1. CrVO4-type InO₄P (space group Cmcm, #63): G0W0+BSE refractive index at 589 nm with excitons 1.797; vs experimental value: refractive index 1.618 (orthorhombic, middle principal value)
2. doubly ordered perovskite MnNaNdO₆W: r²SCAN+U (remark: 4f moments left out) largest atomic moment 4.16 μB, magnetisation 0.00 T, lead of parallel spins over the best other order -4.9 meV per magnetic atom
3. Ga₂O₄Sr (space group P2₁/c, #14), gallium antisite on the strontium site, Wyckoff 4e, x = 0.22, y = 0.61, z = 0.23: HSE06 zero phonon line (hole capture at charge 0) 2.73 eV, relaxation energy (hole capture at charge 0) 1.49 eV, mean phonon energy (hole capture at charge 0) 51 meV, classical barrier to nonradiative capture (hole capture at charge 0) 0.26 eV, emission peak if radiative (hole capture at charge 0) 1.24 eV, emission width at 300 K (hole capture at charge 0) 0.75 eV
4. sillenite-type Bi₁₂O₂₀Ti: PBEsol isotropic shear modulus 32.8 GPa, isotropic Young's modulus 83.3 GPa, isotropic Poisson's ratio 0.269, elastic constant C11 124 GPa, elastic constant C12 28.0 GPa, elastic constant C13 28.0 GPa; vs experimental value: C11 125 GPa (295 K), C12 28 GPa (295 K)
5. PrPt₂(111) (Fd-3m)/IrF₃(01-12) (R-3c): r²SCAN+rVV10 (remark: this method failed a lab check: work of separation) work of separation 3.12 J/m²
6. HgCdTe₂(100) (P-4m2) [zincblende (110)]/TbVO₄(100) (I4₁/amd): r²SCAN+rVV10 work of separation 0.532 J/m², shortest distance across 2.38 Å, interface dipole 0.0668 eV
7. ferroelectric CsH₂O₄P: r²SCAN volume 15 Å³/atom; vs experimental value: volume 14.64 Å³/atom (diffraction)
8. CuGaO₃ (space group Ibca, #73): r²SCAN largest atomic moment 0.97 μB, magnetisation 0.00 T, lead of parallel spins over the best other order -66 meV per magnetic atom
9. MoS₄W (space group Pmma, #51): HSE06+D3 calculated least direct gap 1.97 eV, calculated band gap with spin-orbit coupling 1.20 eV, density 6.76 g/cm³, energy above competing phases -2 meV/atom; vs experimental value: Mo0.5W0.5S2 (alloy, P63/mmc): smallest direct gap 1.86 eV (300 K, A exciton transition energy, exciton binding not added); MoS4W (alloy, P63/mmc): band gap 1.4 eV (photoluminescence at ambient conditions)
10. C₂₆H₂₆O₂N₁₀S₁₄ (space group P-1, #2): G0W0 from r²SCAN calculated excess of the least direct gap over the band gap by G0W0, before the exciton 0.05 eV
11. BiGeTe₃ (space group P-31m, #162), bromine substituting for tellurium, Δμ at the growth limit of lowest defect ΔHf: r²SCAN+rVV10 with HSE06 band edges formation energy with Fermi level in mid gap 0.70 eV
12. La2Au2Al (space group C2/m): r²SCAN log moment slope with log volume 3.09, hydrostatic bulk modulus 70.2 GPa
13. ZrSiO4 (space group P2/c): r²SCAN volume 10 Å³/atom; vs experimental value: ZrSiO4 (I41/amd): volume 10.95 Å³/atom (diffraction)
14. Ru₄TiV₃ (space group Pmmm, #47): r²SCAN colour CIELAB (L*) 81, colour CIELAB (a*) 1, colour CIELAB (b*) -4, colour CIELAB (C*) 4
15. wurtzite CdSe (space group P6₃mc, #186), -1.5% isotropic strain within the (11-20) plane: HSE06 calculated smallest direct gap 1.579 eV; vs experimental value: unstrained CdSe (P63mc): band gap 1.7 eV (bulk)
16. Lu6Ge4O17 (space group P2/c): r²SCAN net moment 0.0 μB/atom
17. GaInO₃ (space group R-3, #148), gallium antisite on the indium site: DD-RSH-CAM transition level above valence band (+2/+1) 0.76 eV, transition level below conduction band (+2/+1) 3.73 eV, transition level above valence band (+1/0) 1.51 eV, transition level below conduction band (+1/0) 2.98 eV
18. AsIn₃Se₃ (space group Cm, #8), 600 K: r²SCAN+rVV10 cubic forces at classical thermal displacements percent of harmonic 27, four phonon percent of heat carrying phonons scattering 45, tunnelling percent of conductivity 12
19. Cl₂Co₂O₃Te (space group P2₁/m, #11), 300 K: r²SCAN+U+rVV10 median speed (heat carriers along the best direction) 1.8 km/s, median lifetime (heat carriers along the best direction) 7.3 ps
20. MgB2SiO6 (space group R-3): PBEsol calculated smallest direct gap 5.924 eV
21. BCo₂NiSc (space group P4/mmm, #123): r²SCAN Neel temperature 392 K, mean field temperature 498 K, magnon bandwidth 451 meV, fastest magnon speed 150 km/s, slowest magnon speed 66 km/s
22. Cl₂Tl (space group I4₁/a, #88): r²SCAN+rVV10 bulk modulus 20 GPa
23. SrHfO3 (space group P4/mbm): r²SCAN static permittivity 59; vs experimental value: SrHfO3 (Pnma): static permittivity 31 (ceramic, at 1 MHz)
24. Ba2Mg16Ga (space group R3m): r²SCAN energy of formation -0.1 eV/atom
25. Mg5In2Sn2 (space group C2/m): r²SCAN states at the Fermi level 0.36 per eV per atom
26. MgPSeS2 (space group C2/m), S vacancy: r²SCAN+rVV10 with HSE06 band edges transition level above valence band (+1/0) 0.38 eV, transition level below conduction band (+1/0) 3.07 eV, transition level above valence band (0/-1) 3.02 eV, transition level below conduction band (0/-1) 0.42 eV, transition level above valence band (-1/-2) 3.26 eV, transition level below conduction band (-1/-2) 0.19 eV
27. AgW₄ (space group I4/m, #87): PET-OMAD-S (machine-learned potential) shear modulus (Hill average) 80.63 GPa, Young's modulus (Hill average) 218.8 GPa, elastic constant C11 342.2 GPa, elastic constant C12 177.7 GPa, elastic constant C13 224.4 GPa, elastic constant C33 374.6 GPa
28. CoZr6N4 (space group Cmcm): r²SCAN mean Bader charge (Co) -2.14 e, mean Bader charge (Zr) 1.66 e, mean Bader charge (N) -1.95 e
29. Bi₂CaO₆Zr (space group R3, #146), electrons: HSE06 + spin-orbit coupling Seebeck coefficient at 900 K (doping 1e+18 per cm³) -708 μV/K, Seebeck coefficient at 900 K (doping 1e+19 per cm³) -510 μV/K, Seebeck coefficient at 900 K (doping 1e+20 per cm³) -313 μV/K, Seebeck coefficient at 900 K (doping 1e+21 per cm³) -128 μV/K
30. Al₄Ru₂Sc₃Ti₃ (space group I4/mmm, #139): HSE06 bulk modulus 123 GPa
31. double perovskite CaO₆Sr₂W (space group P2₁/c, #14): r²SCAN elastic constant (C11) 207 GPa, elastic constant (C12) 103 GPa, elastic constant (C13) 81.5 GPa, elastic constant (C22) 198 GPa, elastic constant (C23) 72.4 GPa, elastic constant (C33) 230 GPa
32. amorphous Zr47Hf40Sc13 oxide: r²SCAN+rVV10 (remark: a learned potential made the glass) density 7.011 g/cm³, Young's modulus 140.669 GPa, mean coordination of the cations 6.475, mean bond length 2.122 Å, formation energy -3.709 eV/atom